Computed values

Measurements on In6S7 (P21/m) find a volume of 22.86 Å³/atom (diffraction). When monoclinic In₆S₇ (P2₁/m) is calculated with GGA-PBEsol, the volume per atom is 22.6 A^3/atom. We ran r²SCAN on tetragonal Ag₄Pd₄Pt (I4/mmm) (-1% uniaxial strain along [001]) and found that its frequency of the lowest Γ-point optical mode (negative values denote imaginary frequencies) is 100.2 cm-1. When KInBr3 (R3) is calculated with PET-MAD-S 1.6+D3(BJ) (machine-learned potential), the C44 is 9.79 GPa, the Poisson's ratio from the Hill-averaged bulk and shear moduli is 0.328, the aggregate compressional wave velocity V_P is 2.707 km/s, the shear sound speed (polycrystalline) is 1.369 km/s and the elastic Debye temperature θ_D is 139.9 K. When smithsonite (CO₃Zn) (R-3c) (at 600 K) is calculated with r²SCAN, the cubic force at classical thermal amplitudes (% of harmonic) is 18, the percent of heat-carrying phonon scattering due to four-phonon processes is 18 and the 100 × κ_C/(κ_P + κ_C) is 18. We ran r²SCAN+U+rVV10 on monoclinic F₃InV (C2/m) and found that its magnetic moment is 0.00 μB per atom. When B on Si's site next to C on Si's site in zinc-blende SiGe (F-43m) (an ordered alloy) is calculated with HSE (remark: B_Si–C_Si(-1) can rearrange into a lower defect), the μ_spin(q = -1) is 0 μ_B. When tetragonal As₂O₆Rh (P4₂/mnm) is calculated with r²SCAN, the magnetic moment is 0.00 μB per atom. We ran r²SCAN+rVV10 on CsRbHfBr6 (P-31c) and found that its avg. Bader charge (Cs) is 0.87 e, its avg. Bader charge (Rb) is 0.87 e, its avg. Bader charge (Hf) is 2.35 e and its avg. Bader charge (Br) is -0.68 e.